First-principles data

Ti2NbAl (I4/mmm, no. 139) | DFT-r2SCAN | total magnetic moment per atom 0.00 Bohr magnetons per atom
A15 Nb3Ga | DFT-PBEsol | mean atomic volume 16.8 Å³/atom; vs experiment: volume 17.21 Å³/atom (diffraction)
Gd6MgZnAl2 (Cmm2, no. 35) | DFT-PBE | maximum local magnetic moment 7.47 μ_B | net magnetization 2.04 T | abs(P(E_F)) 6 % | energy by which FM order is favored over the best competing order 19 meV per magnetic atom
SiGe (R-3m), (11-20) surface, 3.9 Å film, hydrogen-capped | DFT (LDA) | surface IP 5.12 eV
Cd2InGaO5 (P63/mmc, no. 194) | DFT-PBE (remark: doubtful: the gap is so narrow that the bands may be inverted) | hole effective mass (harmonic mean over directions) 6.728 m0
MgNi (Pm-3m, no. 221) | DFT-r2SCAN | crystal density 5.02 g cm⁻³ | signed distance to the hull of all other phases (positive above) 54 meV atom⁻¹ | cohesive energy 3.27 eV/atom | D(E_F) 0.31 per eV per atom
B19 MoIr | DFT-PBEsol | cell length a 4.414 angstrom | unit-cell edge length b 2.747 angstrom | unit-cell edge length c 4.798 angstrom | crystal density 16.45 g cm⁻³ | mean nearest-neighbor separation 2.703 angstrom; vs experiment: a = 4.429, b = 2.752, c = 4.804 Å (diffraction, on the paper's own axes)
K2PtS2 (Immm, no. 71) | DFT-r2SCAN | ε_inf 4.97 | lowest optical phonon frequency 90 cm-1 | highest Γ-point phonon frequency including LO–TO splitting 351 cm-1 | maximum principal refractive index n_max 2.68 | average transverse effective charge of platinum 0.49 e
Sr3BiO (Pm-3m, no. 221) | DFT-PBE | crystal density 5.73 g cm⁻³ | signed distance to the hull of all other phases (positive above) 115 meV atom⁻¹ | cohesive energy 3.57 eV/atom | D(E_F) 0.57 per eV per atom
cubic barium fluoride (Fm-3m, no. 225) | DFT (LDA) | hole effective mass (harmonic mean over directions) 3.135 m0
NaRuIrO6 (P312, no. 149) | r2SCAN+rVV10 | maximum local magnetic moment 1.17 μ_B | net magnetization 0.00 T | energy by which FM order is favored over the best competing order -123 meV per magnetic atom
half-Heusler yttrium platinum antimonide | DFT-PBEsol | mean atomic volume 23.2 Å³/atom; vs experiment: volume 23.05 Å³/atom (diffraction)
Sr3Fe2O5Cl2 (I4/mmm, no. 139) | r2SCAN linear response, Monte Carlo | Néel temperature from linear-response theory 577 K; vs experiment: Néel temperature 590 K (by neutron diffraction, on a powder)
Li4CdB4 (P-3m1) | r2SCAN with the coupling to phonons | r2SCAN Sommerfeld coefficient 5.24 mJ/(mol K²)
La2S3 (Pnma) | DFT-PBE | total magnetic moment per atom 0.00 Bohr magnetons per atom
fluorite-type PtSn2 (Fm-3m, no. 225) | PBEsol+SOC | electronic density of states near the Fermi level (within about 0.2 eV) 0.344 states/eV per atom | mean carrier speed at the Fermi energy 8.300 10⁵ m/s